r2SCAN gives CoNi₂Zn₃ intermetallic (No. 123) a density of states N(E) averaged over approximately EF ± 0.2 eV of 0.432 states/eV per atom.

LDA+SOC gives MgCeSn intermetallic (No. 139) (biaxial ε∥ = +2%, (100) plane) a density of states N(E) averaged over approximately EF ± 0.2 eV of 3.407 states/eV per atom, a maximum atom-resolved spin moment of 0.700 Bohr magnetons and a largest orbital moment magnitude on any atom of 0.850 Bohr magnetons. When unstrained MgCeSn (Pnma) is measured, the ordered moment is 1.45 μB (for Ce, 2 K, neutron powder diffraction).